DFT results

## monoclinic Fe2O(PO4) [No. 15]
r²SCAN+U results
volume: 11.2 Å³ per atom
observed: volume = 11.10 Å³/atom (diffraction)

## L12 PtCu3
GGA-PBEsol results
lattice constant a: 3.667 Å
density: 12.99 g/cm³
mean distance to the nearest neighbour: 2.593 Å
shortest distance from Pt to its first shell of neighbours: 2.593 Å
longest distance from Pt to its first shell of neighbours: 2.593 Å
observed: a = 3.682 Å (ordered Cu3Au type)

## NaCl-type rubidium iodide
GGA-PBEsol results
lattice constant a: 7.299 Å
density: 3.627 g/cm³
mean distance to the nearest neighbour: 3.650 Å
shortest distance from I to its first shell of neighbours: 3.650 Å
longest distance from I to its first shell of neighbours: 3.650 Å
observed: a = 7.32 Å (rocksalt), density = 3.6 g/cm³

## tetragonal LaCo4Tl4 [No. 87]
GGA-PBEsol results
density: 11.48 g/cm³
states at Fermi level: 1.33 per eV per atom

## trigonal VNbCN [No. 156]
GGA-PBE results
density of states within about 0.2 eV of the Fermi level: 0.530 states/eV per atom
mean Fermi velocity: 3.526 10⁵ m/s

## antifluorite dipotassium monoxide
HSE results
theoretical least direct gap: 3.78 eV

## rhombohedral Li3BiTe3 [No. 161]
r²SCAN+rVV10 results
magnetic moment: 0.00 μB per atom

## Nb4IrB4 [C2/m]
GGA-PBE results
theoretical band gap: 0.00 eV

## tetragonal YLuAl2O6 [No. 121], at 20 GPa
PBE0@PBE results
theoretical band gap: 6.36 eV

## AlB2-type magnesium diboride [No. 191]
GGA-PBE results
volume: 9.6 Å³ per atom
observed: volume = 9.68 Å³/atom (diffraction)

## tetragonal AgAuSn [No. 139]
GGA-PBE results
volume: 20.8 Å³ per atom

## monoclinic Bi2ScSbSe2Te4 [No. 6], two-dimensional (2D) nanosheet, 1 layer
SevenNet-0+D3(BJ) (machine-learned potential) results
cleavage energy: 0.42 J/m²